Calculated properties

Task: estimate the DFT (r2SCAN) result for the terbium zirconium nickel arsenide Tb₅Zr₃Ni₁₆As₁₂ [P6̄2m].
Answer: states at the Fermi level 0.50 per eV per atom

Q: What does r2SCAN+rVV10 give for a film of Immm CsO(011) on Fm3̄m LiCl(100)?
A: The work of separation is 0.157 J/m², the shortest distance across is 3.64 Å and the interface dipole is 0.128 eV.

Q: What does r2SCAN+rVV10 give for Sc₂CF₂ [R3̄m] (300 K)?
A: The median speed (heat carriers along the worst direction) is 1.9 km/s and the median lifetime (heat carriers along the worst direction) is 13 ps.

Task: estimate the PET-MAD-S 1.6 (machine-learned potential) result for In₆N₃PAs₂ [P31m] (pressure: 4 GPa).
Answer: volume 20.2 Å³ per atom

Task: estimate the DFT (r2SCAN) result for the (112̄0) surface plane of TiNbNi₂Zn₂ intermetallic [P3̄m1] (film thickness 8.5 Å).
Answer: work function 4.78 eV

Task: estimate the r2SCAN+rVV10 with HSE06 band edges result for a film of P6₃22 Ni₃N(101̄1) on Fmmm Rb₂P₃(111) (remark: this method failed a lab check: a barrier's change between two metals on one substrate).
Answer: electron barrier 0.258 eV and hole barrier 1.10 eV

Task: estimate the hybrid DFT (HSE06) result for ordered MgS₀.₂₅Se₀.₇₅ [I4̄2m].
Answer: density 3.008 g/cm³, mean distance to the nearest neighbour 2.504 Å, lattice constant a 5.871 Å, lattice constant c 11.73 Å and mean distance from Mg to its 4 nearest neighbours 2.542 Å

Task: estimate the DFT (r2SCAN) result for Ti4C3P [P63/mmc].
Answer: reflectance (450 nm) 48 %, reflectance (550 nm) 47 %, reflectance (633 nm) 47 % and reflectance (650 nm) 47 %

Task: estimate the r2SCAN + SOC result for p-type carriers in Sr₃Ta₆Si₄O₂₆ [P6̄2m] (remark: The holes are so heavy that they may hop rather than move in bands, which the calculation assumes).
Answer: Seebeck coefficient at 600 K (doping 1e+18 per cm³) 806 μV/K, Seebeck coefficient at 600 K (doping 1e+19 per cm³) 608 μV/K, Seebeck coefficient at 600 K (doping 1e+20 per cm³) 409 μV/K and Seebeck coefficient at 600 K (doping 1e+21 per cm³) 205 μV/K

Task: estimate the r2SCAN+rVV10 result for CsSnSe₂S [P1̄].
Answer: nearest neighbours (Se–Se) 2.40 Å, nearest neighbours (Sn–S) 2.43 Å, nearest neighbours (Sn–Se) 2.54 Å and nearest neighbours (Cs–S) 3.53 Å

Task: estimate the DFT (r2SCAN) result for the calcium lead oxide Ca₂PbO₄ [Pbam].
Answer: computed band gap 1.96 eV
Measurements on Ca2PbO4 (Pbam) find a band gap of 2.94 eV (orthorhombic, powder).

Task: estimate the r2SCAN+rVV10 result for C₁₀H₅FN₂ [P1̄].
Answer: distance to the next valence band 0.19 eV